When MnCs2F5 in Cmc2_1 is calculated with r²SCAN+U+rVV10, the theoretical band gap E_g is 1.89 eV.

We ran PET-MAD-S 1.6 (machine-learned potential) on L12 scandium trialuminide (P = 2.5 GPa) and found that its mean atomic volume is 16.7 Å^3/atom.

We ran r²SCAN+rVV10 on mercury(II) orthoborate in R-3c and found that its average electron effective mass is 1.26 m₀.

We ran HSE06+D3 on CuYOSe in P4/nmm and found that its theoretical band gap E_g is 2.66 eV. Experiment gives it an optical gap of 2.58 eV (polycrystal, bulk sample).

We ran r²SCAN on Ni4Ta3P4 in Pm and found that its degree of current spin polarization (negative when minority-spin dominated) is 0.0 %, its lowest plasma frequency ω_p along any direction is 2.06 eV, its largest plasma energy ħω_p along any direction is 2.39 eV, its ρ_0λ is 22.3 10⁻¹⁶ Ω m², its product of bulk resistivity and mean free path along the most favourable axis is 19.2 10⁻¹⁶ Ω m² and its resistivity–mean free path product along the least favorable axis is 26.3 10⁻¹⁶ Ω m².

We ran r²SCAN on ThSc2SrO6 in P4/mmm and found that its enthalpy of formation is -3.61 eV per atom.

When Ti2Mg3B10 in Cmmm is calculated with PBE, the shear modulus of elasticity is 175 GPa and the elastic modulus (E) is 399 GPa.

When double perovskite InBiCs2Br6 is calculated with r²SCAN+rVV10, the mass density is 4.47 g cm⁻³, the energy relative to competing phases is 72 meV/atom and the atomisation energy per atom is 2.90 eV per atom.

When PtRb2H6 in Fm-3m is calculated with DD-r²SCANH with spin-orbit coupling, the theoretical band gap E_g is 6.63 eV.

When ZnCaK4Te4 in I222 is calculated with r²SCAN, the mass density is 3.29 g cm⁻³, the energy relative to competing phases is 49 meV/atom and the atomisation energy per atom is 2.84 eV per atom.

We ran the Bethe-Salpeter equation (on r²SCAN's bands) on antimony oxychloride in Pnma and found that its BSE binding energy of the lowest singlet exciton is 0.501 eV and its ΔE_ST is 359.1 meV.

When SnMgBaS4 in Ama2 is calculated with r²SCAN+rVV10, the mean atomic volume is 27.4 Å^3/atom.

We ran r²SCAN on BaRb3I5 in P6_3/mmc and found that its mass density is 3.21 g cm⁻³, its energy relative to competing phases is 112 meV/atom and its atomisation energy per atom is 2.92 eV per atom.

When Cr4Tl3O12 in R3 is calculated with r²SCAN+U (remark: the magnetic order is undecided), the magnetic moment per atom is 0.16 Bohr magnetons per atom.

We ran r²SCAN on PbSr2 in P6_3/mmc and found that its enthalpy of formation is -0.68 eV per atom.

We ran LDA on Al2InSb3 in P3m1 and found that its hole conductivity effective mass (directional harmonic mean) is 0.128 m₀.

When BeCdGeSe4 in I-4 (temperature: 300, carriers: holes, doping: 19) is calculated with r²SCAN's bands with HSE06's correction to the gap (with spin-orbit coupling), the theoretical fundamental gap including spin–orbit effects is 2.66 eV.

When CdLuCsTe3 in Cmcm is calculated with r²SCAN, of the electrons alone, at long wavelengths, the refractive index anisotropy (Δn) is 0.425 and the refraction index is 2.468.

When LiInSi2O6 in C2/c is calculated with r²SCAN+rVV10, the enthalpy of formation is -2.70 eV per atom.

When Zn substituting for Ga (site 2 of 3) in ZrGa2 in Cmmm (6.25% Zn) is calculated with PBE, the a-axis lattice constant is 4.004 Å, the b lattice parameter is 12.97 Å, the c is 4.154 Å, the average bond length at the dopant site (12 nearest neighbors) is 2.911 Å and the relative variation of the volume per atom is -0.237 %.

We ran PBEsol on AlGaBP3 in P3m1 and found that its enthalpy of formation is -0.24 eV per atom.

When 3C-silicon carbide in F-43m (P = 5 GPa) is calculated with RPBE, the theoretical minimum direct band gap is 4.584 eV. When SiC (cubic, F-43m) at ambient pressure is measured, the smallest direct gap is 6.0 eV (300 K).

We ran DD-r²SCANH on potassium trichloride in P2_1 and found that its smallest vertical gap relative to the band gap E_g, both from DD-r2SCANH is 0.11 eV.

When half-Heusler IrTiSb is calculated with LDA, the theoretical band gap E_g is 0.80 eV. As measured, IrTiSb (F-43m) has an optical gap of 2.4 eV (diffuse reflectance).

We ran r²SCAN on BaAu4Cd2 in Pnnm and found that its mean atomic volume is 22.8 Å^3/atom.

When PtLi2Si in P4/nmm is calculated with r²SCAN, the average interband ε_2 from 800 to 2500 nm is 18.5, the mean absorption cross section per unit volume of a small sphere in water at wavelengths from 700 to 1350 nm is 8.2 μm² per μm³ and the mean absorption cross section per unit volume of a small sphere in water at wavelengths from 400 to 700 nm is 25.4 μm² per μm³.

We ran PET-OMAD-S (machine-learned potential) on Al2GaPAs2 in Cm and found that its enthalpy of formation is -0.43 eV per atom.

When AlTlSe2 in I4/mcm is calculated with r²SCAN, the theoretical band gap E_g is 0.89 eV.

We ran LDA on lanthanum scandate in P-6m2 and found that its theoretical band gap E_g is 1.38 eV. As measured, LaScO3 (Pnma) has a band gap of 6.0 eV (onset of optical conductivity).

We ran r²SCAN on β-potassium carbonate and found that its mass density is 2.47 g cm⁻³ and its atomisation energy per atom is 4.89 eV per atom. When K2CO3 (monoclinic, P21/c) is measured, the density is 2.428 g/cm³.

We ran r²SCAN on TaV2CN2 in Amm2 and found that its maximum distance from Ta to its first-shell neighbors is 2.192 Å.

We ran DD-r²SCANH with spin-orbit coupling on LiRbSi2O5 in P2_1 and found that its smallest vertical gap relative to the band gap E_g, both from DD-r2SCANH is 0.08 eV.